First-principles data

compound	space group	system	functional	remark	result	experimental value
orthorhombic BaAg2ZrSe4	I222, no. 23	-	HSE	-	calculated bandgap 1.40 eV	-
trigonal BaCdHf2Se6	P-31m, no. 162	-	r2SCAN+rVV10	-	volumetric mass density 6.09 g cm⁻³; crystal binding energy relative to isolated atoms 4.83 eV per atom	-
B4 MgSe	-	-	r2SCAN+rVV10	-	cell volume per atom 26.0 Å³/atom	-
zinc-blende GaAs	F-43m	+1.2% uniaxial strain along [110]	GGA-PBEsol	-	E(ε) − E(0) 1.069 meV per atom; σ_uniaxial (tensile > 0) 1.275 GPa	-
L12 TiPd3	-	-	PET-OMAD-S (machine-learned potential)	-	longitudinal wave velocity of the polycrystalline aggregate 5.488 km s⁻¹; polycrystalline shear wave velocity 3.028 km s⁻¹; ΘD (elastic) 412.4 K	-
rhombohedral RhO(OH)	R3m, no. 160	-	r2SCAN+rVV10	-	heat of formation -1.00 eV per atom	-
rhombohedral UON	R-3m, no. 166	-	GGA-PBEsol	-	heat of formation -2.38 eV per atom	-
trigonal CaZn2Sb2	P-3m1, no. 164	(0001) plane strained biaxially by -1.5%	optB86b-vdW	-	cell volume per atom 25.0 Å³/atom	unstrained CaZn2Sb2 (P-3m1): volume 25.50 Å³/atom (diffraction)
rhombohedral AgCuAl2	R3m, no. 160	-	PET-OMAD-S (machine-learned potential)	-	B0 101 GPa	-
AcIrGaSn2	I4mm	-	r²SCAN	-	cell volume per atom 24.1 Å³/atom	-
Y3CuO6	Cmmm	-	r2SCAN+rVV10	-	cell volume per atom 13.5 Å³/atom	-
rhombohedral ordered Mg0.5Zn0.5O	R3m, no. 160	(0001) plane strained biaxially by +0.75%	rigid-ion Morse (force field)	-	lowest zone-centre optic mode frequency (negative when imaginary) 116.1 cm^-1	-
hexagonal HfVNb2N4	P-6m2, no. 187	-	r²SCAN	-	lowest zone-centre optic mode frequency (negative when imaginary) 105.8 cm^-1	-
hexagonal TiNb2MoN4	P-6m2, no. 187	-	r²SCAN	-	net magnetic moment μ 0.07 μB per atom	-
tetragonal Na2CdSnS4	I-42m, no. 121	-	r2SCAN+rVV10, quasi-harmonic to first order	-	average linear CTE at 300 K (r2SCAN) 30.8 ppm/°C; thermodynamic Gruneisen parameter γth at T = 300 K from the r2SCAN meta-GGA 1.71	-
tetragonal BaO2	I4/mmm, no. 139	-	r²SCAN	without LO-TO splitting	top zone-centre optical mode 911 cm^-1	highest zone-centre phonon 843 cm⁻¹ (powder, Raman)
Mo3Ru2Rh4B6	P1	-	r²SCAN	-	cell volume per atom 10.9 Å³/atom	-
cubic Cs2TlBi	Fm-3m, no. 225	-	r2SCAN, of the electrons alone	-	linear birefringence 0.000; index of refraction 5.212	-
C	Fd-3m	+1.6% uniaxial strain along [001], other dimensions held	MEAM (force field)	-	E(ε) − E(0) 2.836 meV per atom; σ_uniaxial (tensile > 0) 10.02 GPa	-
monoclinic Hf3CN2	P2/m, no. 10	(100) plane strained biaxially by +1%	GGA-PBEsol	-	DOS within ~0.4 eV of EF 0.255 states/eV per atom; E(ε) − E(0) 4.098 meV per atom; average in-plane stress (tensile positive) 5.673 GPa	-
RbMnBe3As3	P4mm	-	r2SCAN+rVV10	-	calculated minimum direct band gap 0.29 eV	-
tetragonal CsTlBr4	I41/a, no. 88	-	r2SCAN+rVV10	-	net magnetic moment μ 0.00 μB per atom	-
In2Pb4Sn	P-1	-	r2SCAN+rVV10	-	heat of formation 0.04 eV per atom	-
vacancy-ordered double perovskite Cs2PdBr6	Fm-3m, no. 225	-	r2SCAN+rVV10	-	volumetric mass density 4.80 g cm⁻³; crystal binding energy relative to isolated atoms 2.85 eV per atom	-
B2 TiRu	Pm-3m	-	GGA-PBEsol	-	volumetric mass density 8.751 g cm⁻³; average nearest-neighbour interatomic distance 2.638 Å; cell parameter a 3.046 Å; ⟨d⟩ from the Ru site to its 8 NNs 2.638 Å	a = 3.06 Å (CsCl type)
tetragonal Sc2MnAlO6	P4/mmm, no. 123	under an applied pressure of 8 GPa	GGA-PBE	-	calculated bandgap 0.00 eV	-
tetragonal BaIn2Po4	I422, no. 97	-	HSE	-	calculated bandgap 0.77 eV	-
orthorhombic TiNbO4(OH)	Pnma, no. 62	-	r²SCAN	-	calculated bandgap 3.46 eV	-
orthorhombic VMoN2	Imm2, no. 44	-	GGA-PBEsol	-	volumetric mass density 7.940 g cm⁻³; average nearest-neighbour interatomic distance 2.099 Å; cell parameter a 2.791 Å; b lattice parameter 5.435 Å; c-axis length 4.823 Å; ⟨d⟩ from the Mo site to its 6 NNs 2.109 Å	-
monoclinic K3Fe4S8	C2, no. 5	-	r²SCAN	-	volumetric mass density 2.52 g cm⁻³; E_hull (compound itself excluded from the hull) 61 meV per atom; crystal binding energy relative to isolated atoms 3.87 eV per atom; D(EF) 0.29 per eV per atom	-
Ta2RuN3	P-62m	-	GGA-PBEsol	-	heat of formation -0.86 eV per atom	-
fluorite-type SnO2	-	-	BLYP	-	heat of formation -1.37 eV per atom	SnO2 (tetragonal, P42/mnm): formation enthalpy -580.7 kJ/mol (298 K)